First-principles data

According to r2SCAN, CoNiGa2 [Fm-3m] has a largest atom-resolved magnetic moment of 1.18 μB, a μ_0M of 0.33 T, a magnitude of the spin polarisation of the Fermi-level density of states of 23 % and a ferromagnetic stabilization energy relative to the lowest competing magnetic order of 35 meV per magnetic atom.

At the self-consistent phonons (a learned potential corrected by PBEsol, on DFT's structure as the potential relaxed it when warm) level, RbMgAs [P4/nmm] (temperature: 300) shows a static ω_min in the superlattice (300 K, SCPH, PBEsol-corrected MLIP) of 27 1/cm, a static frequency ω of the lowest-lying unit-cell-doubling phonon at room temperature by SCPH on a PBEsol-corrected potential of 27 1/cm, a static frequency of the lowest zone-center optical phonon at room temperature (SCPH, PBEsol-corrected potential) of 69 1/cm, an anharmonicity measure σ at room temperature (SCPH, PBEsol-corrected potential) of 0.24, a volume per atom at room temperature (SCPH, PBEsol-corrected ML potential) of 28.71 Å³ per atom and a vibrational free energy at room temperature (SCPH, PBEsol-corrected ML potential) of -38.8 meV per atom.

According to r²SCAN+rVV10, Rb2Nb2O5S [P4mm] has a shear modulus of 32 GPa and a tensile modulus of 82 GPa.

At the r2SCAN level, NaGeH3 [Pnma] shows a ΔH_f of -0.08 eV per atom.

At the PBEsol, for the best-conducting or the mean polarisation level, ScAlGe [Cmcm] (wavelength: 250, thickness: 10) (remark: above a zero of ε1 at 0.67 eV that is too damped to count) shows an energy of the first plasmon for the polarisation of highest conductivity or averaged over polarisations of 15.75 eV.

According to HSEsol, Cs2CuSb [Cmcm] has a calculated direct gap E_g^dir of 1.91 eV, a calculated E_gap with SO coupling of 1.82 eV, a crystallographic density D_x of 4.81 g/cm³ and a formation energy with respect to competing phases of -11 meV per atom.

According to r2SCAN, CaSi2H4I2 [P3m1] has a smallest vertical gap to the next band up among states near the conduction band edge of 1.51 eV, a minimum energy spacing between the highest and second-highest valence bands near the band edge of 0.00 eV and a r²SCAN mean in-plane hole mass of 0.37 m₀.

At the PBEsol with the coupling to phonons level, LiAlSi [P4/nmm] shows a Sommerfeld constant γ of 1.83 mJ/(mol K²).

According to r2SCAN, EuH2 (europium dihydride) [Pnma] has a crystallographic density D_x of 6.38 g/cm³, a formation energy with respect to competing phases of -42 meV per atom and a cohesive energy E_c of 2.97 eV per atom.

According to r²SCAN+rVV10, Bi3O2S3 [I4/mmm] has a cell volume per atom of 20.5 Å³ per atom. Experiment gives it a volume of 20.31 Å³/atom (diffraction).

At the PBE level, rock-salt TiC [Fm-3m] shows a cell volume per atom of 10.1 Å³ per atom. Experiment gives TiC (Fm-3m) a volume of 10.13 Å³/atom (diffraction).

According to r²SCAN+rVV10, BaCaTi2O6 [Amm2] (no spin) has a calculated bandgap energy of 2.48 eV.

At the HSE06 level, Hg8Sb3O4F15 [P-1] shows a calculated direct gap E_g^dir of 3.28 eV.

At the PBE level, KInTe2 [I4/mcm] shows a calculated minimum direct band gap of 1.177 eV.

At the r²SCAN+U level, VF2 (vanadium difluoride) [Pbcn] shows a ΔH_f of -2.99 eV per atom.

At the r2SCAN level, half-Heusler LuNiBi shows a ΔH_f of -0.69 eV per atom.